Computed values

At the r²SCAN-L level, Nb substituting for Pd in Pd2In3 in P-3m1 (16.7% Nb) shows a N(E) within ~0.4 eV of EF of 0.457 states/eV per atom.

At the HISS level, HgMg₅S₄Te₂ in #146 shows a C13 of 35.76 GPa, a C33 of 80.17 GPa, a C44 of 16.01 GPa, a Voigt-Reuss-Hill Poisson ratio ν_VRH of 0.344, a longitudinal sound velocity vl (polycrystalline) of 4.492 km/s and a transverse acoustic velocity vT in polycrystalline form of 2.190 km/s.

According to DFT-r2SCAN, Au₇ZnAl₂ in #139 has a G-modulus of 21.6 GPa, a modulus of elasticity of 61.2 GPa, a Poisson's ratio (μ) of 0.42, a mass density of 14 g/cm3, a bulk modulus of 126 GPa and a universal anisotropy index A^U of 3.7.

As measured, FeSi2 (Cmce) has a work function of 4.7 eV (film, ultraviolet photoelectron spectroscopy). At the DFT-r2SCAN level, the (101) surface of FeSi2 in Cmce (no spin) shows a workfunction of 4.9 eV.

According to r²SCAN+rVV10, Pnma TiSi(110) on C2/c Al2Ge2O7(100) (remark: this method failed a lab check: work of separation) has a work of separation W_sep of 1.52 J/m^2.

At the DFT-r2SCAN level, CuCdPdO₄ in #74 shows a convex hull distance ΔE_hull of 35 meV/atom, a cohesive energy per atom of 3.73 eV/atom and a mass density of 6.82 g/cm3.

At the r²SCAN+rVV10 level, AgPbI₃ in #36 shows a convex hull distance ΔE_hull of 30 meV/atom, a cohesive energy per atom of 2.64 eV/atom, a mass density of 5.87 g/cm3 and a formation energy per atom including spin-orbit coupling of -0.460 eV/atom.

According to DFT-HSE06, GeNbTe₆ in #12 has a computed energy band gap of 0.0 eV.